| crystal | symmetry | case | method | remark | result | experimental value |
|---|---|---|---|---|---|---|
| Bi₃Ho₂Li₃ | No. 166 | - | PBE | 4f moments left out | net moment 0.00 μB per atom | - |
| LiAgO2 | P21/c | (100) surface, another cut | r²SCAN+rVV10 | may be polar | surface energy 1.77 J/m² | - |
| Bi₃Li | No. 123 | - | r²SCAN+rVV10 | - | volume 28.6 Å³ per atom | - |
| FeCo3P2 | Pmn21 | - | r2SCAN | - | calculated band gap 0.00 eV | - |
| Rh₆LiSiB₃ | No. 187 | - | PBEsol | - | logarithmic mean energy of the phonons that couple 20.4 meV; London penetration depth without defects 67 nm; coherence length without defects 209 nm; spread of the superconducting gap over the Fermi surface 60 %; product of λ and the phonons' mean square energy 367 meV² | - |
| magnesium oxide | No. 225 | (111) in-plane biaxial strain of +1% | rigid-ion Morse (force field) | - | volume 9.7 Å³ per atom | unstrained MgO (Fm-3m): volume = 9.28 Å³/atom (77 K, diffraction) |
| KGe₃TaO₉ | No. 188 | - | r2SCAN | - | volume 15.4 Å³ per atom | volume = 15.25 Å³/atom (diffraction) |
| SnSbTe | No. 156 | - | r2SCAN | - | net moment 0.00 μB per atom | - |